Computed values

According to WC, ScPd (Pm-3m, cubic) has a volume of 17.4 Å³/atom. Experimentally, it has a volume of 17.69 Å³/atom (diffraction).
According to DFT-r2SCAN, CaAu<sub>2</sub>Ga<sub>2</sub> (P4/nmm, tetragonal) has a volume of 20.3 Å³/atom.
At the DFT-r2SCAN level, Ti<sub>2</sub>Ta<sub>2</sub>NbB<sub>6</sub> (Cmmm, orthorhombic) shows a volume of 10.4 Å³/atom.
At the MS-PBEl level, VZn3Cu2 (P4/mmm) shows a volume of 12.8 Å³/atom.